Formula, Space group, Case, Method, Remark, Volume [Å³/atom], observed
CaLu2AlO, P4/mmm, -, LDA, -, 18.9, -
MgZr3C, Pm-3m, -, r²SCAN, -, 19.4, -
In3As2Sb, P-3m1, +2.4% uniaxial strain along [0001], PBEsol, -, 24.4, -
AgGaGeTe4, I-4, -, r2SCAN+rVV10, -, 30.8, -
Te, P3121, at 1.5 GPa, LDA, -, 30.1, Te (P3121) at ambient pressure: volume = 33.94 Å³/atom (diffraction)
Tl2AgCuBr5, Cmc21, -, r2SCAN+U+rVV10, -, 27.6, -
ordered W0.5Mo0.5O2, P-1, -, r²SCAN, -, 11.1, -
AgAlTe2, Pmn21, -, MS1, -, 30.6, AgAlTe2 (I-42d): volume = 29.31 Å³/atom (diffraction)
NaAuS, P63/mmc, -, LDA, -, 19.6, -
CaSc4In2S8, Pm, -, r2SCAN+rVV10, -, 22.7, -
K2TlVSe4, I-42m, +2% uniaxial strain along [001], PET-OMat-S+D3(BJ) (machine-learned potential), -, 29.7, -
ordered Cd0.6Hg0.4Se0.2Te0.8, R3m, -0.8% biaxial strain in the (10-10) plane, Stillinger-Weber (force field), -, 32.3, -
orthorhombic BeSiN2, -, -, r²SCAN, -, 8.3, volume = 8.36 Å³/atom (diffraction)
La2Au3Al, Pmm2, -, r²SCAN, -, 24.2, -
KMnCl2F, P4/mmm, -, r2SCAN+U, -, 21.7, -
Ti4Co5Ir3, Pm, -, MACE-MPA-0 (machine-learned potential), doubtful: it relaxed to a cell whose proportions differ from the given one's by over 8%, 13.2, -
Y6In2CO, Fm-3m, -, r²SCAN, -, 22.7, -
C12H14Cl4N4O2Pt, P-1, at 4.5 GPa, r2SCAN+D3(BJ), -, 9.3, "C12H14Cl4N4O2Pt (P-1) at ambient pressure: volume = 11.25 Å³/atom (173 K, diffraction)"
C18H14N4, P-1, -, r2SCAN+rVV10, -, 9.0, -
Pt2AuCu3, P4/mmm, -, LDA, -, 13.1, -
Zr2N, P42/mnm, -, r²SCAN, -, 16.1, -
ordered Sn0.125Ge0.625Si0.25, Cmm2, +3% biaxial strain in the (001) plane, HSE06, -, 24.4, -
Ti2GeC MAX phase, P63/mmc, -, r²SCAN, -, 13.3, -
Hf3Si, Pm-3n, -, r²SCAN, -, 19.4, -